DFT results

[r2SCAN + spin-orbit coupling] CaRuIrGa2 [P4/nmm, tetragonal]: spin magnetization = 0.12 T
[r2SCAN + spin-orbit coupling] MnV(PO4)2(OH)2 [P-1]: spin magnetization = 0.28 T
[r2SCAN + spin-orbit coupling] ZnCr2SnO6 [R3]: spin magnetization = 0.67 T
[r2SCAN + spin-orbit coupling] Fe4Pd3Pt [Pmma]: spin magnetization = 1.47 T
[r2SCAN + spin-orbit coupling] Co2Ni [C2/m, monoclinic]: spin magnetization = 1.61 T
[r2SCAN + spin-orbit coupling] FeRh2Pt5 [Fmmm, orthorhombic]: spin magnetization = 0.71 T
[r2SCAN + spin-orbit coupling] CoPtGa2 [P4/mmm, tetragonal]: spin magnetization = 0.23 T
[r2SCAN + spin-orbit coupling] CuAu-type NiPt: spin magnetization = 0.58 T; vs experiment: Ni0.5Pt0.5 (alloy, Fm-3m): saturation moment per atom = 0.22 μB (average moment per atom)